DFT results

Compound; Symmetry; Case; measured; Theory; Calculated E_gap [eV]
Na3O3SV; R3c, No. 161; -; -; HSE06; 4.37
In4IrLiSr; P4/mmm, No. 123; -; -; r2SCAN; 0.00
O3Sb2; I41cd, No. 110; -; O3Sb2 (senarmontite, Fd-3m): band gap = 4.2 eV; r2SCAN+rVV10; 3.06
PaRbSe3; R-3m, No. 166; -; -; r2SCAN+rVV10; 0.88
HInKSb; P3m1, No. 156; -; -; HSE06; 1.37
LiScSe2; P-6m2, No. 187; -; -; HSE06; 1.53
CuPt-ordered AsGa2P; -; (11-20) face, 3.9 Å film; bulk AsGa2P (alloy, F-43m): band gap = 2.0 eV (300 K); HSE06@PBE; 2.39
ZrV; Pm-3m; -; -; r2SCAN; 0.00